First-principles data

MnCs2Te2 (Ibam), at 300 K; r2SCAN+rVV10; κL along a: 0.54 W/mK; κL,b: 0.45 W/mK; c-axis phonon thermal conductivity kph: 1.1 W/mK
BaCaH2O2At2 (Cm); LDA; formation enthalpy: -2.00 eV atom⁻¹
non-crystalline (ZnO)0.496(Ga2O3)0.226(In2O3)0.173(Al2O3)0.105; r2SCAN+rVV10 (remark: a learned potential made the glass); 300 K min. thermal conductivity (Cahill-Pohl): 0.96 W/mK; Cahill–Pohl κ_min in the high-temperature limit: 1.1 W/mK; longitudinal sound velocity: 5.22 km s⁻¹; transverse sound velocity: 2.63 km s⁻¹
demicheleite-(Br) (BiSBr), at 300 K; r2SCAN+rVV10; third-order force as a percentage of the second-order force for classical thermal displacements: 17; percent 4-phonon contribution to τ⁻¹ of heat-carrying phonons: 12; coherence contribution to lattice thermal conductivity in percent: 8
Co3ZrB2 (P6/mmm), neutral Zr vacancy, Zr-rich; r²SCAN (remark: Another defect let the crystal relax to a form that is 6 meV per atom lower, so the crystal may be unstable, though in a metal so small a gain may come from the sampling of k-points); energy of formation: 4.67 eV
CuPtW (I4mm); r²SCAN; density: 17.36 g/cm3; mean distance to the closest neighbouring atom: 2.668 Å; lattice parameter along the a axis: 2.744 Å; lattice constant c: 11.24 Å; average nearest-neighbor distance at the 12-coordinate Cu site: 2.695 Å
Al9Ca2Sr (R-3m); r²SCAN; bulk modulus B0: 62 GPa
GaZnPdIr (P4mm); r²SCAN; stiffness coefficient c11: 264 GPa; stiffness coefficient c12: 169 GPa; stiffness coefficient c13: 175 GPa; stiffness coefficient c33: 221 GPa; stiffness coefficient c44: 90.9 GPa; stiffness coefficient c66: 102 GPa
NbS2F2 (P-1), at 1 GPa; SevenNet-l3i5+D3(BJ) (machine-learned potential); lowest Γ-point phonon frequency excluding acoustic modes (imaginary reported as negative): 123.2 cm^-1
Sn3Zn2O8 (C2/m); r²SCAN; lattice thermal conductivity along the a axis at 300 K from the Boltzmann transport equation with r2SCAN: 11.93 W/mK; b-axis κl at T = 300 K obtained by solving the BTE with the r²SCAN functional: 21.58 W/mK; lattice thermal conductivity κL in the c direction at 300 K from the phonon BTE with the r2SCAN functional: 24.00 W/mK; κ-weighted median phonon MFP (r2SCAN, BTE, 300 K): 163.1 nm; κL (avg., isotopically pure, 300 K, r2SCAN-BTE): 19.14 W/mK; four-phonon scattering fraction for heat-carrying modes at 300 K from the Boltzmann transport equation with r2SCAN: 5.2 %
Ba2AuO2Br (R-3m); BEEF-vdW; formation enthalpy: -2.17 eV atom⁻¹
PaGe3 (Pm-3m); r²SCAN; bare intraband plasma frequency ħω_p: 7.14 eV; lowest-energy plasmon: 16.95 eV; plasmonic quality factor −ε1/ε2 at 633 nm: 0.01; αs (opaque sample): 34 %; daylight transmittance of a 10 nm film: 19 %; average interband ε₂ between 800 and 2500 nm: 26
Gd4B4O11F2 (C2/c); r²SCAN; K/G: 2.14; speed of longitudinal sound waves: 6.06 km s⁻¹; transverse speed of sound: 3.25 km s⁻¹; average sound velocity: 3.63 km s⁻¹; TD: 497 K; κL,min: 1.5 W/mK
TiO2 (Pnma); r²SCAN; Vzz(Ti): 2.09 ×10²¹ V/m²; ηQ(Ti): 0.10; Ti NQCC (absolute value): 12.5 MHz; highest nuclear quadrupole resonance frequency of titanium: 2.67 MHz [experiment: TiO2 (I41/amd): quadrupole coupling 4.79 MHz (for Ti, for ⁴⁹Ti, at room temperature, by nuclear magnetic resonance, on a powder); TiO2 (P42/mnm): field gradient asymmetry 0.19 (for Ti, at room temperature, by nuclear magnetic resonance, on a powder)]
Ni5YB2 (Immm); r²SCAN; bulk modulus B0: 196 GPa
MnCuGdGe2 (I-4m2), -1.2% biaxial strain in the (100) plane; SevenNet-l3i5 (machine-learned potential); lowest Γ-point phonon frequency excluding acoustic modes (imaginary reported as negative): 83.44 cm^-1
Nb4BaO6 (P4/mmm), O 1s XPS peak, reference: IrO2, in space group 136; r²SCAN; core-level binding energy referenced to the Fermi level: 530.78 eV; chemical shift of the core level: 0.78 eV; initial-state core-level shift: 0.16 eV; screening contribution to ΔEB: 0.62 eV
rutile-type PdF2 (P42/mnm); r²SCAN; hole effective mass in the ab plane: 2.7 m_e; mh* (∥ c): 1.4 m_e
Al4Mn2Sc (I4/mmm); GGA-PBEsol; density of states within about 0.2 eV of the Fermi energy: 0.532 states/eV per atom; spin polarization near the Fermi level: -2.88 %; shear modulus (VRH average): 76.21 GPa; E_Hill: 187.7 GPa; C11: 198.9 GPa; C12: 110.3 GPa
ordered Hg0.25Zn0.75Te (Pmn2_1), Te antisite on the Zn site, site 2a at 0 0.83 0.5; r2SCAN+rVV10 with HSE06 band edges; zero-phonon line energy E_ZPL for capture of a hole by the defect with charge -2: 1.02 eV; Franck-Condon shift dFC for capture of a hole by a center of charge -2: 0.26 eV; average phonon energy ⟨ħω⟩ for hole trapping at a defect of charge -2: 10 meV; classical barrier height Eb for nonradiative h⁺ capture at q = -2: 0.56 eV; emission peak energy for radiative hole capture in charge state -2: 0.76 eV; spectral width of the emission at T = 300 K (h⁺ capture, initial q = -2): 0.27 eV
InCo2La2 (Immm); r²SCAN; La-5d N(EF) per eV per La atom: 0.82; La-4f N(EF) per eV per La atom: 0.11; Co-3d N(EF) per eV per Co atom: 0.90; In-5s N(EF) per eV per In atom: 0.035; In-5p N(EF) per eV per In atom: 0.70
Cu3W (Immm); HSE03; theoretical electronic band gap: 0.00 eV
rutile GeO2 (P4_2/mnm), mobile holes (h⁺); r2SCAN + spin-orbit coupling; thermopower at 900 K for a doping level of 1e+18 cm⁻³: 686 μV/K; thermopower at 900 K for a doping level of 1e+19 cm⁻³: 488 μV/K; thermopower at 900 K for a doping level of 1e+20 cm⁻³: 293 μV/K; thermopower at 900 K for a doping level of 1e+21 cm⁻³: 127 μV/K
NaKAsSe3 (Cmcm); r2SCAN+rVV10; average volume per atom: 28.3 A^3/atom